Task: estimate the HSE06 hybrid DFT result for VNbTi2O8 [No. 10] (ε_biax = +1.5% in the (001) plane, all other strains zero).
Answer: maximum atom-resolved spin moment 1.829 Bohr magnetons

Measurements on MnCu2SiS4 (Pmn21) find an ordered moment of 4.1 μB (for Mn, 2 K, neutron powder diffraction).
Q: What does r2SCAN meta-GGA give for MnCu2SiS4 [Pmn21]?
A: The maximum atom-resolved spin moment is 4.320 Bohr magnetons.

Task: estimate the HSE06 hybrid DFT result for Pd2CrO6 [No. 12] (ferromagnetic order) (remark: doubtful: the run may have ended in a false, metastable or unconverged electronic or spin state).
Answer: maximum atom-resolved spin moment 2.316 Bohr magnetons

Q: What does GGA-PBEsol give for AuPt6Fe [No. 123]?
A: The maximum atom-resolved spin moment is 3.172 Bohr magnetons and the orbital moment of the most magnetic element is 0.062 Bohr magnetons.